First-principles data

We ran r²SCAN on rhombohedral mercury magnesium telluride (HgMgTe2) [R3m] and found that its calculated min. direct gap is 0.599 eV.
When rhombohedral ScIr2Ga4 intermetallic [R-3m] is calculated with PBEsol, the c33 is 248.2 GPa, the c44 is 33.32 GPa, the Poisson's ratio (Voigt–Reuss–Hill average) is 0.373, the v_L (polycrystal) is 4.463 km s⁻¹, the speed of sound (shear waves, polycrystal) is 2.009 km s⁻¹ and the Debye temperature from elastic constants is 268.6 K.
We ran HSE06 on trigonal BaPtAs2O8 [P-3] and found that its calculated widest band gap in the vicinity of the Fermi level is 4.194 eV and its calculated energy gap between occupied and unoccupied states is 4.194 eV.
When a neutral Cd antisite on the Zn site (CdZn) (next to 2 S and 2 Se) in tetragonal Cd3Zn3S4Se2 [P-4m2] (24-atom supercell, referenced to the pure elements) is calculated with rev-vdW-DF2 (remark: doubtful: it includes the strain energy of another functional's geometry), the formation enthalpy is 0.42 eV.
We ran SOGGA on monoclinic scandium vanadium oxide (Sc2V2O7) [C2/m] and found that its volume per atom is 12.6 Å³/atom.
When tetragonal Nb2Ni intermetallic [I4/mcm] is calculated with r²SCAN, the E_form is -0.17 eV per atom.
We ran LDA on orthorhombic Li2CdGeSe2Te2 [Aem2] (remark: doubtful: it includes the strain energy of another functional's geometry) and found that its configurational energy (Fmm2 ordering taken as zero) is 84.06 meV atom⁻¹.
When cubic Rb2PtCl6 (111) on a cubic Cs2PtCl6 (111) substrate is calculated with r2SCAN+rVV10, the W_sep is 0.353 J/m2, the shortest nearest-neighbour distance across the interface is 3.52 angstrom and the interface dipole potential is 0.191 eV.
We ran r2SCAN+rVV10 on amorphous Hf26Ta4.9Zr1.6O67.5 (remark: a learned potential made the glass; this method failed its lab check; its conductivities tend to be low) and found that its κ_AF at room temperature is 0.844 W m⁻¹ K⁻¹ and its thermal diffusivity D at room temperature is 0.331 mm²/s.
When Cs2AgBiBr6 [Fm-3m] is calculated with r2SCAN+D3, the isotropic modulus of rigidity is 10.5 GPa, the E_iso is 27.8 GPa, the aggregate Poisson's ratio is 0.325, the c11 is 46.1 GPa, the c12 is 16.7 GPa and the c13 is 16.7 GPa. When Cs2AgBiBr6 (Fm-3m) is measured, the Young's modulus is 22.6 GPa, the C11 is 44.5 GPa (by inelastic x-ray scattering, on a single crystal) and the C12 is 19.4 GPa (single crystal, 293 K, Brillouin light scattering).
We ran r²SCAN on hexagonal LiIBr2 [P63/mmc] and found that its calculated min. direct gap is 0.987 eV.
We ran r2SCAN+U on a substitutionally disordered alloy of Lu0.875Y0.125VO3 [Pnma] and found that its mixing energy is 0.6 meV atom⁻¹, its mixing enthalpy interaction parameter is 0.028 eV per shared site, its total spin moment per atom is 0.40 μB/atom, its crystal density is 7.95 g/cm³ and its relative volume of mixing ΔV_mix/V_Vegard is 0.0 %.
We ran HSE06 on tetragonal cerium iron germanide (CeFeGe3) [I4mm] and found that its density of states within about 0.2 eV of the Fermi energy is 0.353 states/eV per atom.
We ran r2SCAN+D3(BJ) on monoclinic titanium telluride (TiTe3) [P21/m] (at 4 GPa) and found that its density of states within about 0.2 eV of the Fermi energy is 0.331 states/eV per atom.
We ran r2SCAN+rVV10 on orthorhombic Er3AsSeS [Imm2] (remark: 4f moments left out) and found that its net spin moment is 0.00 μB/atom.
We ran HSE06 on a (11-20)-oriented trigonal LaNiO6I surface [P312] (film 10.4 angstroms in thickness) and found that its ⟨d_NN⟩ is 1.891 angstrom, its geometric slab thickness excluding atomic radii is 9.310 angstrom and its shortest interatomic distance is 1.789 angstrom.